As measured, Pr7Co6Al7 (P4/mbm) has a volume of 20.09 Å³/atom (diffraction). We ran r2SCAN meta-GGA on Pr₇Co₆Al₇ (P4/mbm) and found that its average volume per atom is 20.5 Å^3/atom.
When Ag₆HgF₈ (R3̄) is calculated with r2SCAN meta-GGA, the average volume per atom is 14.7 Å^3/atom.
We ran r2SCAN meta-GGA on Nb₁₂Zn₃Sn (Pmmm) and found that its average volume per atom is 17.5 Å^3/atom.
We ran r2SCAN meta-GGA on La₅PtAu₂ (Pbam) and found that its average volume per atom is 29.8 Å^3/atom.
We ran HSEsol on Sr₃BiO (Pm3̄m) and found that its average volume per atom is 26.8 Å^3/atom.
We ran TM on BaCuSn₂Ge (I4mm) and found that its average volume per atom is 23.9 Å^3/atom.
When Ir₂CuB₂ (C2) is calculated with r2SCAN meta-GGA, the average volume per atom is 13.8 Å^3/atom.
We ran MACE-MPA-0 (machine-learned potential) on Au6Ag5 (Immm) and found that its average volume per atom is 19.0 Å^3/atom.